{"compound": "KNdO3Pd", "space_group": "C2/m, monoclinic", "method": "r2SCAN meta-GGA", "vibrational entropy at 50 K [J/(mol K)]": 12.6, "vibrational entropy at 100 K [J/(mol K)]": 45.0, "vibrational entropy at 200 K [J/(mol K)]": 106.8, "vibrational entropy at 298 K [J/(mol K)]": 154.2, "vibrational entropy at 600 K [J/(mol K)]": 249.6, "vibrational entropy at 1000 K [J/(mol K)]": 324.0}
{"compound": "H12K2N6Sn", "space_group": "R-3, rhombohedral", "method": "r2SCAN meta-GGA", "vibrational entropy at 50 K [J/(mol K)]": 34, "vibrational entropy at 100 K [J/(mol K)]": 97, "vibrational entropy at 200 K [J/(mol K)]": 216, "vibrational entropy at 298 K [J/(mol K)]": 317, "vibrational entropy at 600 K [J/(mol K)]": 542, "vibrational entropy at 1000 K [J/(mol K)]": 739}
{"compound": "CsClO3", "space_group": "R3m", "method": "r2SCAN meta-GGA", "vibrational entropy at 50 K [J/(mol K)]": 29.5, "vibrational entropy at 100 K [J/(mol K)]": 68.5, "vibrational entropy at 200 K [J/(mol K)]": 119.5, "vibrational entropy at 298 K [J/(mol K)]": 155.0, "vibrational entropy at 600 K [J/(mol K)]": 227.5, "vibrational entropy at 1000 K [J/(mol K)]": 287.0, "lab value": "standard entropy 156 J/(mol K) (298.15 K)"}
{"compound": "BaBiBO4", "space_group": "P21/m", "method": "r2SCAN meta-GGA", "vibrational entropy at 50 K [J/(mol K)]": 21.0, "vibrational entropy at 100 K [J/(mol K)]": 53.9, "vibrational entropy at 200 K [J/(mol K)]": 109.9, "vibrational entropy at 298 K [J/(mol K)]": 155.4, "vibrational entropy at 600 K [J/(mol K)]": 255.5, "vibrational entropy at 1000 K [J/(mol K)]": 339.5}
{"compound": "Cs2GaLi3O4", "space_group": "Ibam, orthorhombic", "method": "r2SCAN meta-GGA", "vibrational entropy at 50 K [J/(mol K)]": 32, "vibrational entropy at 100 K [J/(mol K)]": 80, "vibrational entropy at 200 K [J/(mol K)]": 168, "vibrational entropy at 298 K [J/(mol K)]": 241, "vibrational entropy at 600 K [J/(mol K)]": 395, "vibrational entropy at 1000 K [J/(mol K)]": 517}
{"compound": "tetragonal NiZn", "method": "r2SCAN meta-GGA", "vibrational entropy at 50 K [J/(mol K)]": 3.8, "vibrational entropy at 100 K [J/(mol K)]": 17.2, "vibrational entropy at 200 K [J/(mol K)]": 42.8, "vibrational entropy at 298 K [J/(mol K)]": 60.6, "vibrational entropy at 600 K [J/(mol K)]": 94.2, "vibrational entropy at 1000 K [J/(mol K)]": 119.4}
{"compound": "AgCuGeHgS4", "space_group": "I-4, tetragonal", "method": "r2SCAN meta-GGA", "vibrational entropy at 50 K [J/(mol K)]": 55.2, "vibrational entropy at 100 K [J/(mol K)]": 119.2, "vibrational entropy at 200 K [J/(mol K)]": 220.0, "vibrational entropy at 298 K [J/(mol K)]": 289.6, "vibrational entropy at 600 K [J/(mol K)]": 423.2, "vibrational entropy at 1000 K [J/(mol K)]": 524.0}
{"compound": "Sr2Mn(OH)6", "space_group": "P21/c", "method": "r2SCAN+U", "vibrational entropy at 50 K [J/(mol K)]": 20, "vibrational entropy at 100 K [J/(mol K)]": 72, "vibrational entropy at 200 K [J/(mol K)]": 178, "vibrational entropy at 298 K [J/(mol K)]": 264, "vibrational entropy at 600 K [J/(mol K)]": 453, "vibrational entropy at 1000 K [J/(mol K)]": 609}
{"compound": "InO6V2", "space_group": "P-1, triclinic", "method": "r2SCAN+U", "vibrational entropy at 50 K [J/(mol K)]": 9.0, "vibrational entropy at 100 K [J/(mol K)]": 36.0, "vibrational entropy at 200 K [J/(mol K)]": 102.6, "vibrational entropy at 298 K [J/(mol K)]": 161.1, "vibrational entropy at 600 K [J/(mol K)]": 292.5, "vibrational entropy at 1000 K [J/(mol K)]": 401.4}
{"compound": "Co3(C2O4)(SeO3)2", "space_group": "C2/m", "method": "r2SCAN+U", "vibrational entropy at 50 K [J/(mol K)]": 24, "vibrational entropy at 100 K [J/(mol K)]": 87, "vibrational entropy at 200 K [J/(mol K)]": 216, "vibrational entropy at 298 K [J/(mol K)]": 323, "vibrational entropy at 600 K [J/(mol K)]": 559, "vibrational entropy at 1000 K [J/(mol K)]": 756}
{"compound": "FeLiO4P", "space_group": "Pnma, orthorhombic", "method": "r2SCAN+U", "vibrational entropy at 50 K [J/(mol K)]": 4.2, "vibrational entropy at 100 K [J/(mol K)]": 23.8, "vibrational entropy at 200 K [J/(mol K)]": 72.1, "vibrational entropy at 298 K [J/(mol K)]": 114.8, "vibrational entropy at 600 K [J/(mol K)]": 211.4, "vibrational entropy at 1000 K [J/(mol K)]": 293.3, "lab value": "standard entropy 131 J/(mol K) (powder, 298.15 K, integration of heat capacity measured from 2 K)"}
{"compound": "K2WBr6", "space_group": "I4/m", "method": "r2SCAN+U+rVV10", "vibrational entropy at 50 K [J/(mol K)]": 86.4, "vibrational entropy at 100 K [J/(mol K)]": 192.6, "vibrational entropy at 200 K [J/(mol K)]": 330.3, "vibrational entropy at 298 K [J/(mol K)]": 415.8, "vibrational entropy at 600 K [J/(mol K)]": 570.6, "vibrational entropy at 1000 K [J/(mol K)]": 684.9}
{"compound": "AgF4Na", "space_group": "I4/mcm, tetragonal", "method": "r2SCAN meta-GGA", "vibrational entropy at 50 K [J/(mol K)]": 15.0, "vibrational entropy at 100 K [J/(mol K)]": 49.8, "vibrational entropy at 200 K [J/(mol K)]": 113.4, "vibrational entropy at 298 K [J/(mol K)]": 161.4, "vibrational entropy at 600 K [J/(mol K)]": 257.4, "vibrational entropy at 1000 K [J/(mol K)]": 331.8}
{"compound": "FeGe3Pr", "space_group": "I4mm, tetragonal", "method": "r2SCAN meta-GGA", "vibrational entropy at 50 K [J/(mol K)]": 19.5, "vibrational entropy at 100 K [J/(mol K)]": 63.5, "vibrational entropy at 200 K [J/(mol K)]": 132.0, "vibrational entropy at 298 K [J/(mol K)]": 178.0, "vibrational entropy at 600 K [J/(mol K)]": 262.5, "vibrational entropy at 1000 K [J/(mol K)]": 325.5}
{"compound": "Mn(PO4)F", "space_group": "P-1", "method": "r2SCAN+U", "vibrational entropy at 50 K [J/(mol K)]": 4.2, "vibrational entropy at 100 K [J/(mol K)]": 18.9, "vibrational entropy at 200 K [J/(mol K)]": 60.9, "vibrational entropy at 298 K [J/(mol K)]": 100.8, "vibrational entropy at 600 K [J/(mol K)]": 195.3, "vibrational entropy at 1000 K [J/(mol K)]": 276.5}
{"compound": "CoO2Rb3", "space_group": "Pnma, orthorhombic", "method": "r2SCAN meta-GGA", "vibrational entropy at 50 K [J/(mol K)]": 45.6, "vibrational entropy at 100 K [J/(mol K)]": 105.0, "vibrational entropy at 200 K [J/(mol K)]": 186.0, "vibrational entropy at 298 K [J/(mol K)]": 238.8, "vibrational entropy at 600 K [J/(mol K)]": 337.8, "vibrational entropy at 1000 K [J/(mol K)]": 412.8}
{"compound": "La3Y13O24", "space_group": "C2", "method": "r2SCAN meta-GGA", "vibrational entropy at 50 K [J/(mol K)]": 44, "vibrational entropy at 100 K [J/(mol K)]": 188, "vibrational entropy at 200 K [J/(mol K)]": 536, "vibrational entropy at 298 K [J/(mol K)]": 836, "vibrational entropy at 600 K [J/(mol K)]": 1460, "vibrational entropy at 1000 K [J/(mol K)]": 1952}
{"compound": "Cl2Li5N", "space_group": "R-3m, rhombohedral", "method": "r2SCAN meta-GGA", "vibrational entropy at 50 K [J/(mol K)]": 8.0, "vibrational entropy at 100 K [J/(mol K)]": 40.0, "vibrational entropy at 200 K [J/(mol K)]": 112.0, "vibrational entropy at 298 K [J/(mol K)]": 172.0, "vibrational entropy at 600 K [J/(mol K)]": 296.0, "vibrational entropy at 1000 K [J/(mol K)]": 394.4}
{"compound": "orthorhombic HoMnO3", "method": "r2SCAN+U", "vibrational entropy at 50 K [J/(mol K)]": 6.5, "vibrational entropy at 100 K [J/(mol K)]": 24.0, "vibrational entropy at 200 K [J/(mol K)]": 64.5, "vibrational entropy at 298 K [J/(mol K)]": 99.5, "vibrational entropy at 600 K [J/(mol K)]": 175.5, "vibrational entropy at 1000 K [J/(mol K)]": 237.0}
{"compound": "N4WZn3", "space_group": "Pmn2_1, orthorhombic", "method": "r2SCAN meta-GGA", "vibrational entropy at 50 K [J/(mol K)]": 11.2, "vibrational entropy at 100 K [J/(mol K)]": 44.8, "vibrational entropy at 200 K [J/(mol K)]": 110.4, "vibrational entropy at 298 K [J/(mol K)]": 164.8, "vibrational entropy at 600 K [J/(mol K)]": 283.2, "vibrational entropy at 1000 K [J/(mol K)]": 379.2}
{"compound": "Cu3CrSe4", "space_group": "P-43m", "method": "r2SCAN meta-GGA", "vibrational entropy at 50 K [J/(mol K)]": 38.4, "vibrational entropy at 100 K [J/(mol K)]": 104.8, "vibrational entropy at 200 K [J/(mol K)]": 212.0, "vibrational entropy at 298 K [J/(mol K)]": 284.0, "vibrational entropy at 600 K [J/(mol K)]": 419.2, "vibrational entropy at 1000 K [J/(mol K)]": 520.0}
{"compound": "AgCr2Se4", "space_group": "Fd-3m, cubic", "method": "r2SCAN meta-GGA", "vibrational entropy at 50 K [J/(mol K)]": 29.4, "vibrational entropy at 100 K [J/(mol K)]": 87.5, "vibrational entropy at 200 K [J/(mol K)]": 182.7, "vibrational entropy at 298 K [J/(mol K)]": 247.1, "vibrational entropy at 600 K [J/(mol K)]": 365.4, "vibrational entropy at 1000 K [J/(mol K)]": 454.3}
{"compound": "CaNiP2O7", "space_group": "P-1", "method": "r2SCAN+U", "vibrational entropy at 50 K [J/(mol K)]": 9, "vibrational entropy at 100 K [J/(mol K)]": 40, "vibrational entropy at 200 K [J/(mol K)]": 112, "vibrational entropy at 298 K [J/(mol K)]": 176, "vibrational entropy at 600 K [J/(mol K)]": 323, "vibrational entropy at 1000 K [J/(mol K)]": 451}
{"compound": "ZrNF", "space_group": "P21/c", "method": "r2SCAN meta-GGA", "vibrational entropy at 50 K [J/(mol K)]": 2.7, "vibrational entropy at 100 K [J/(mol K)]": 12.9, "vibrational entropy at 200 K [J/(mol K)]": 37.5, "vibrational entropy at 298 K [J/(mol K)]": 58.5, "vibrational entropy at 600 K [J/(mol K)]": 103.5, "vibrational entropy at 1000 K [J/(mol K)]": 140.1}